{"formula": "Pb3SrTe4", "sg": "Pm-3m, #221", "xc": "WC", "electron effective mass m* [m₀]": 0.13}
{"formula": "KPRu", "sg": "P4/nmm, #129", "xc": "r2SCAN", "bulk modulus B0 [GPa]": 21}
{"formula": "Ac2MgS4", "sg": "I-42d, #122", "xc": "HSE06", "calculated Eg^dir [eV]": 3.03}
{"formula": "GaN2Y", "sg": "P3m1, #156", "case": "-0.75% biaxial strain in the (11-20) plane", "xc": "PBEsol", "bulk modulus B0 [GPa]": 133}
{"formula": "Ni2STe", "sg": "R3m, #160", "case": "2D sheet, 2 layers", "xc": "PBE+D3(BJ)", "cleaving energy [J m-2]": 0.85}
{"formula": "Ba2InO3Br", "sg": "P4/nmm", "case": "temperature: 300", "xc": "r2SCAN", "κL along the highest-κ direction at 300 K (r2SCAN, BTE) [W/m·K]": 2.44, "lattice thermal conductivity along the least conductive direction at 300 K (r2SCAN) [W/m·K]": 0.76, "r2SCAN anisotropy ratio (max/min) of the lattice thermal conductivity κL at 300 K": 3.2, "direction-averaged phonon thermal conductivity of the isotopically pure crystal at 300 K from the Boltzmann transport equation with r2SCAN [W/m·K]": 1.89, "r2SCAN average phonon linewidth-to-frequency ratio at 300 K [%]": 5.8, "four-phonon contribution to the total scattering rate of heat-carrying phonons at 300 K (BTE, r2SCAN) [%]": 21}
{"formula": "Cd2P2Sr", "sg": "P-3m1, #164", "xc": "r2SCAN, averaged at 300 K", "average hole effective mass [m₀]": 0.43}
{"formula": "ClSeTl3", "sg": "Cmcm, #63", "xc": "HSE06", "calculated band gap Eg [eV]": 0.51}
{"formula": "F5IPb3", "sg": "P4/nmm, #129", "xc": "r2SCAN+rVV10", "crystallographic density Dx [g/cc]": 7.72, "ΔE vs. competing phases [meV atom⁻¹]": 15, "E_coh per atom [eV per atom]": 3.97}
{"formula": "Ba2O4Ta", "sg": "I4/mmm, #139", "xc": "r2SCAN", "net magnetic moment μ [μB per atom]": 0.00}
{"formula": "rhombohedral Al4C3", "case": "+2.4% uniaxial strain along [0001]", "xc": "LDA", "calculated direct gap Eg,dir [eV]": 1.978}
{"formula": "Al", "case": "+0.8% biaxial strain in the (111) plane", "experiment": "unstrained Al (Fm-3m): volume 16.41 Å³/atom (diffraction)", "xc": "EAM (force field)", "volume [Å3/atom]": 16.7}
{"formula": "K3Mn5Na2O10", "sg": "P21/m, #11", "xc": "r2SCAN+U+rVV10", "largest atomic magnetic moment [μ_B]": 3.30, "saturation magnetic polarisation Js [T]": 0.00, "energetic preference for ferromagnetism over the lowest-lying alternative ordering [meV per magnetic atom]": -59}
{"formula": "CGe2Sc2Y2", "sg": "I4/mmm, #139", "xc": "PBEsol", "volume [Å3/atom]": 20.2}
{"formula": "F2HLuO", "sg": "Pnma, #62", "xc": "r2SCAN", "E_form [eV per atom]": -3.24}
{"formula": "V2PtB2", "sg": "Cmmm", "xc": "r2SCAN", "bulk modulus B0 [GPa]": 261}
{"formula": "In2Pd3Zn", "sg": "P-3m1, #164", "xc": "r2SCAN, from the optical spectrum", "Drude plasma frequency [eV]": 7.96}
{"formula": "HfRhSn", "sg": "F-43m", "xc": "PBEsol, harmonic", "lowest non-acoustic phonon frequency at Γ using the PBEsol functional (negative values denote imaginary modes) [cm-1]": 152, "PBEsol wavenumber of the highest mode at q = 0 with no LO-TO correction [cm-1]": 162, "lowest phonon frequency at cell-doubling q-points (PBEsol, negative if imaginary) [cm-1]": 74, "most negative imaginary-mode wavenumber calculated with the PBEsol functional (0 if none) [cm-1]": 0, "upper edge of the PBEsol phonon spectrum [cm-1]": 188, "⟨ωph⟩ from PBEsol [cm-1]": 129}
{"formula": "FeLi2O3", "sg": "C2/m, #12", "xc": "r2SCAN+U", "volume [Å3/atom]": 8.1}
{"formula": "CLi2N2", "sg": "I4/mmm, #139", "case": "+3% biaxial strain in the (001) plane, other dimensions held", "xc": "LDA", "calculated direct gap Eg,dir [eV]": 3.354}
{"formula": "GaHKSb", "sg": "P63mc, #186", "xc": "HSE06", "volume [Å3/atom]": 25.2}
{"formula": "OTi2", "sg": "Pnnm, #58", "xc": "r2SCAN", "lowest principal value of ρe-ph at 300 K from the r2SCAN functional [μΩ cm]": 21.12, "maximum-to-minimum directional resistivity ratio from the r²SCAN functional": 1.79, "r2SCAN electron-phonon resistivity at 77 K in the Ziman approximation [μΩ cm]": 1.69, "temperature coefficient of resistivity (TCR) due to electron-phonon scattering at 300 K, calculated with r2SCAN [% per K]": 0.43, "Drude mean free time of electrons at 300 K from the r2SCAN functional [fs]": 24.4, "ħω_p (r²SCAN) [eV]": 2.81}
{"formula": "Heusler Co2MnSb", "xc": "r2SCAN", "crystallographic density Dx [g/cc]": 9.18, "ΔE vs. competing phases [meV atom⁻¹]": -22, "E_coh per atom [eV per atom]": 3.97, "D(EF) [per eV per atom]": 0.20}
{"formula": "NaCo4O8", "sg": "I4/m", "case": "double counting: following, kelvin: 600", "xc": "PBEsol+DMFT at 600 K, paramagnetic", "DMFT-calculated electronic gap of the paramagnet [eV]": 0.0, "DMFT mass enhancement": 1.9, "coefficient of the T-linear electronic heat capacity per formula unit in DMFT [mJ/(mol K²)]": 97.6, "largest long-lived local moment along one axis in paramagnetic DMFT [μ_B]": 0.5, "max. local √⟨m_z²⟩ (DMFT) [μ_B]": 1.46}